First-principles data

Crystal & Symmetry & Case & Method & Remark & Result & experiment \\
\hline
MgHf2Ni2 & P4/mbm & (100) surface, 3.6 Å film & PBEsol+DMFT & - & largest screened d-shell local moment in the paramagnetic phase 0.051 μ_B; highest instantaneous on-site magnetic moment of the d electrons 1.022 μ_B; effective mass enhancement 1.065 & - \\
Ni3Pt2Co2 & C2/m & +0.8% uniaxial strain parallel to [010] & PET-OMat-S (machine-learned potential) & - & strain energy 0.357 meV per atom; applied uniaxial stress (σ > 0 for tension) 1.151 GPa & - \\
Nb2ScMgN4 & P2/m & O replacing N (next to 2 Mg, 3 Nb and 1 Sc), 1 of 16 replaced & hybrid DFT (HSE06) & doubtful: the cells may differ in a second way, such as a distortion that only some of them made, so their differences needn't come from the stated change & substitution energy E_sub -3.15 eV & - \\
Si2BP & I-42d & - & DFT (r2SCAN) & - & C11 235 GPa; C12 71.9 GPa; C13 71.3 GPa; C33 233 GPa; C44 125 GPa; C66 126 GPa & - \\
La3CSb & P63/mmc & - & r²SCAN+rVV10 & - & ρλ figure of merit along the worst transport axis 29.4 ×10⁻¹⁶ Ω m²; charge-current spin polarization Pj -3 % & - \\
ordered Ba0.5Sr0.5PdGa & P-3m1 & - & DFT (r2SCAN) & - & Im ε_inter at ħω = 3 eV 5.7; Im ε_inter at ħω = 5 eV 2.6 & - \\
MgCu2GeTe4 & I-42m & - & HSE06 with spin–orbit coupling & - & S_undoped(600 K) -63 μV K⁻¹; S_undoped(900 K) 0 μV K⁻¹ & - \\
SrP2(001) & P21/c & 8.9 Å thick layer & hybrid DFT (HSE06) & doubtful: the cells may differ in a second way, such as a distortion that only some of them made, so their differences needn't come from the stated change & calculated energy band gap 0.92 eV & bulk SrP2 (P21/c): band gap = 1.3 eV (UV-vis spectroscopy) \\
CdInPSe & R3m & O on P's site & hybrid DFT (HSE06) & - & donor level (1+/0) above Ev 1.34 eV; donor level (1+/0) below Ec 0.02 eV & - \\
HfSiO4 & I41/amd & temperature: 300 & DFT (r2SCAN) & - & max. principal κL (300 K, BTE, r2SCAN) 22.19 W/m·K; lattice contribution to the thermal conductivity at room temperature (directional average, single isotope per element, r2SCAN + BTE) 20.42 W/m·K; 4-phonon to total scattering rate ratio for heat-carrying modes (phonon BTE, r2SCAN, 300 K) 3.3 %; phonon mean-free-path at a normalised accumulated thermal conductivity of 0.5 at room temperature (Peierls–Boltzmann equation, r²SCAN) 88.2 nm; r2SCAN-BTE κl ∥ a at room temperature 19.33 W/m·K; b-axis lattice thermal conductivity at room temperature from the Boltzmann transport equation with r2SCAN 19.33 W/m·K & thermal conductivity = 11 W/(m K) (polycrystal, 295 K) \\
ordered Ba0.5Sr0.5AuP & P-3m1 & - & DFT (r2SCAN) & - & C11 143 GPa; C12 46.0 GPa; C13 37.0 GPa; C33 93.4 GPa; C44 34.3 GPa; C14 4.0 GPa & - \\
CuZr3Si3As3 & P4/nmm & spin-orbit: if heavy & DFT (r2SCAN) & - & minimum over directions of the phonon-limited resistivity ρ at room temperature (r2SCAN, with SOC correction if any) 15.36 uOhm cm; r2SCAN electrical resistivity anisotropy ratio (max/min, including any SOC correction) 12.92; electrical resistivity due to phonon scattering at 77 K in the Ziman approximation, using r2SCAN with any correction for spin-orbit interaction 2.68 uOhm cm; phonon-limited TCR at room temperature (r2SCAN, including any SOC correction) 0.382 % per K; electron momentum relaxation time at room temperature (Drude model) 14.3 fs; intraband plasma energy at the r2SCAN level 3.93 eV & - \\
HgLiNaBr4 & Imma & - & r²SCAN+rVV10 & - & EFG Vzz (Na) -0.186 ×10²¹ V/m²; size of the Na NMR quadrupolar coupling CQ 0.468 MHz; highest nuclear quadrupole resonance frequency of sodium 0.234 MHz; (Vxx − Vyy)/Vzz at the Li site 0.94 & - \\
Ni2BiSbO6 & R3 & - & r²SCAN+U & - & effective mass of conduction electrons within the a–b plane 3.3 m_e; electron effective mass along c 4.7 m_e & - \\
Al2CaS4 & Pnma & - & DFT (r2SCAN) & - & hole effective mass along b 0.44 m_e; hole effective mass along the a axis 1.7 m_e; c-axis hole effective mass 3.5 m_e & - \\
TaCrIr10 & C2/m & - & DFT (PBEsol) & - & lowest optical-branch frequency at the BZ center (negative for an imaginary mode) 91.90 cm⁻¹ & - \\
Sc4Pd2AuZn & R-3m & - & DFT (r2SCAN) & - & Im ε_inter at ħω = 0.5 eV 78; Im ε_inter at ħω = 0.75 eV 25; Im ε_inter at ħω = 1 eV 12; Im ε_inter at ħω = 1.25 eV 6.9; Im ε_inter at ħω = 1.5 eV 6.7; Im ε_inter at ħω = 2 eV 6.1 & - \\
FeMg3La4 & P4/mmm & - & DFT (r2SCAN) & - & theoretical density 4.76 g/cc & - \\
Sr8Mg & I4/mmm & - & DFT (r2SCAN) & - & G 7.5 GPa; Young's modulus (Y) 18.9 GPa; Poisson ratio 0.26; theoretical density 2.59 g/cc; bulk modulus B 12.9 GPa; universal elastic anisotropy index 2.9 & - \\
OsNb2B2 & P4/mnc & - & DFT (r2SCAN) & - & ΔHf -0.67 eV per atom & - \\
La2ZnS4 & Pnma & - & r²SCAN+rVV10 & - & m*_DOS (electrons) 2.7 m_e; conduction-band effective DOS at room temperature 1.1e+20 per cm³; energy separation between the two lowest conduction bands 0.00 eV; effective mass of a hole (m*h) 2.0 m_e; hole DOS mass mdh 2.6 m_e; effective density of states for holes at room temperature 1.1e+20 per cm³ & - \\
CsSmS2 & R-3m & (10-11) surface, ending in half a plane of Cs over S & r²SCAN+rVV10 & - & surface energy γ 0.62 J/m2 & - \\
C18H12O14Y2 & P-1 & - & r²SCAN+rVV10 & - & EFG Vzz (Y) -3.10 ×10²¹ V/m²; (Vxx − Vyy)/Vzz at the Y site 0.63 & - \\
Sn3Sr5F & I4/mcm & - & DFT (r2SCAN) & - & C11 66.8 GPa; C12 17.4 GPa; C13 22.6 GPa; C33 51.1 GPa; C44 27.4 GPa; C66 25.9 GPa & - \\